First-principles data

crystal; symmetry; system; functional; remark; result; experimental value
MnFe2AlC; C2/m, #12; -; DFT-r2SCAN; -; resistivity times mean free path along worst axis 29.2 ×10⁻¹⁶ Ω m²; -
Se2S; C2, #5; at T = 600 K; r2SCAN+rVV10; -; "lattice thermal conductivity 0.91 W/(m K); isotopically pure lattice thermal conductivity 0.92 W/(m K); lattice thermal conductivity in 100 nm grains 0.82 W/(m K); lattice thermal diffusivity 0.59 mm²/s; isochoric heat capacity 1.56 MJ/(m³ K); heat capacity weighted anharmonic linewidth percent of frequency 7.5"; -
Sr4Ca4Si3Ge; I4mm; -; SevenNet-l3i5 (machine-learned potential); -; volume 32 Å³/atom; -
KOsOF4; C2/m, #12; -; r2SCAN shifted to the HSE06 gap; -; "refractive index at 589 nm (perpendicular to the bc plane) 1.65; refractive index at 589 nm (along c) 1.70; refractive index at 589 nm (along b) 4.14"; -
Sr5P8; C2/m, #12; H_i; r2SCAN+rVV10 with HSE06 band edges; -; "transition level above valence band (+1/-1) 1.19 eV; transition level below conduction band (+1/-1) 0.68 eV"; -
BaAg2Bi2O6; C2/m; -; DFT-r2SCAN; -; "field gradient Vzz (Ag) -23.8 ×10²¹ V/m²; field gradient's asymmetry (Ag) 0.14; field gradient Vzz (Ba) 15.0 ×10²¹ V/m²; field gradient's asymmetry (Ba) 0.82; quadrupole coupling size (Ba) 85.3 MHz; highest NQR line (Ba) 47.2 MHz"; -
ScZr2NiCu2Al3; Amm2, #38; -; DFT-r2SCAN; -; states at the Fermi level 0.58 per eV per atom; -
La3Sc5; Cmmm, #65; -; DFT-r2SCAN; -; "elastic constant (C11) 44.4 GPa; elastic constant (C12) 35.9 GPa; elastic constant (C13) 35.6 GPa; elastic constant (C22) 68.4 GPa; elastic constant (C23) 12.2 GPa; elastic constant (C33) 71.9 GPa"; -
Sr2IrTaO6; C2/m, #12; p-type transport; r2SCAN+SOC; -; "highest power factor over relaxation time (300 K) 20 ×10¹⁰ W/(m K² s); highest power factor over relaxation time (600 K) 33 ×10¹⁰ W/(m K² s); highest power factor over relaxation time (900 K) 38 ×10¹⁰ W/(m K² s)"; -
Ca3PtGa3Sn2(10-10) surface; P-62m, #189; film thickness 18.7 Å; r2SCAN+SOC; doubtful: it includes the strain energy of another functional's geometry; surface energy 0.8 J/m2; -
P-3m1 CaMg2As2(10-11)/Fm-3m LiH(100) stack; -; -; r2SCAN+rVV10 with HSE06 band edges; -; "valence offset (film less substrate) 1.65 eV; conduction offset (film less substrate) -0.472 eV"; -
EuYb2SbBr3; P4/mmm, #123; -; DFT-HSE06; -; calculated band gap 1.0 eV; -
layered lithium niobite; -; -; DFT-r2SCAN; -; bulk modulus 167 GPa; -
Tl2PbSnF6; P1, #1; -; DFT-r2SCAN; -; calculated band gap 3.2 eV; -
P63/mmc WSe2(0001)/R-3m Ba3P2O8(0001); -; -; r2SCAN+rVV10; -; "work of separation 0.329 J/m²; shortest distance across 3.61 Å; interface dipole 0.431 eV"; -
CdMg3SeTe3; Amm2, #38; -; r2SCAN+SOC; -; hole mass (harmonic mean over directions) 0.427 m_e; -
Rh3Ga; Imm2, #44; -; DFT-r2SCAN; -; formation energy -0.3 eV/atom; -
Ac2MgSnO6; P21/c, #14; -; DFT-r2SCAN; -; "mean Bader basin volume (Mg) 4.5 Å³; mean Bader basin volume (Ac) 20.6 Å³; mean Bader basin volume (Sn) 9.4 Å³; mean Bader basin volume (O) 13.3 Å³"; -
dicalcium silicate; P21/c, #14; -; DFT-r2SCAN; -; "electrons per atom (filled shells, Si 3p) 0.9; band centre from the valence band top (filled shells, Si 3p) -3.31 eV; electrons per atom (filled shells, O 2p) 5.3; band centre from the valence band top (filled shells, O 2p) -1.73 eV"; -
scandium aluminate perovskite; Pnma, #62; -; DFT-HSE06; -; volume 9 Å³/atom; volume 9.30 Å³/atom (diffraction)
Li4CuWO6; C2, #5; -; r2SCAN+U; -; "field gradient Vzz (Cu) 21.9 ×10²¹ V/m²; field gradient's asymmetry (Cu) 0.09; quadrupole coupling size (Cu) 117 MHz; highest NQR line (Cu) 58.4 MHz; field gradient Vzz (W) -18.7 ×10²¹ V/m²; field gradient's asymmetry (W) 0.37"; -
zinc sulfide; -; interstitial cobalt diffusion, zinc-blende, q = +2, unpaired electrons: 3; RPA+ on HSE06's orbitals; this method missed its lab check; migration barrier (in all three dimensions) 0.73 eV; -
Ti6RuRh5; Immm, #71; -; DFT-r2SCAN; -; mean interband ε2 from 800 to 2500 nm 39; -
V3O5F; P-1, #2; -; r2SCAN+U; -; formation energy -2.6 eV/atom; -
Ni3MnCr2(PO4)6; R3, #146; -; r2SCAN+U; -; formation energy -2.1 eV/atom; -
Gd2WO6; I-42m, #121; -; DFT-PBEsol; -; volume 15 Å³/atom; -
C10H18N2O6Zn2; P21/c, #14; -; r2SCAN+rVV10 shifted to the HSE06 gap; -; "refractive index at 589 nm (nearly perpendicular to the ab plane) 1.62; refractive index at 589 nm (along b) 1.66; refractive index at 589 nm (at 5° from a) 1.72"; -
ordered Ti2Ga0.5Al2.5; P4/m, #83; -; DFT-r2SCAN; -; formation energy -0.5 eV/atom; -
Ti2V3Cr; R-3m; -; r2SCAN+SOC; -; "orbital moments (spins along c, Ti) -0.003 μB; orbital moments (spins along c, V) -0.008 μB; orbital moments (spins along a, Ti) -0.005 μB; orbital moments (spins along a, V) -0.007 μB"; -
FrCaI3; P63/mmc; -; r2SCAN+rVV10 shifted to the HSE06 gap; -; "refractive index at long wavelengths 1.87; electronic permittivity 3.50; refractive index at 589 nm 1.92; birefringence at long wavelengths 0.000; birefringence at 589 nm 0.000; Abbe number 25"; -
ordered Hf0.25Zr0.75O2; P1, #1; V_Zr, 1a site at (0.0, 0.5, 0.56); r2SCAN with HSE06 band edges; -; "unpaired electrons (charge +2) 0.00; unpaired electrons (charge +1) 1; unpaired electrons (charge 0) 0.00; unpaired electrons (charge -1) 1; unpaired electrons (charge -2) 0.00; unpaired electrons (charge -4) 0.00"; -
MnInF4; P-1, #2; -; r2SCAN+U; -; "elastic constant (C11) 152 GPa; elastic constant (C12) 85.6 GPa; elastic constant (C13) 69.1 GPa; elastic constant (C22) 138 GPa; elastic constant (C23) 77.4 GPa; elastic constant (C33) 134 GPa"; -